Simulation summary

r2SCAN gives RuIr6Cu (P4/mmm) an ε_1 at 633 nm of -31 and an absorptive part ε_2 of the complex permittivity for 633 nm light of 39.

r2SCAN gives SrIn2As2 (P63/mmc) a lattice parameter along the a axis of 4.252 Å and a c lattice constant of 18.207 Å. Measurements on it find a = 4.222, c = 18.11 Å (hexagonal EuIn2P2 type, single crystal, 200 K, single-crystal X-ray diffraction).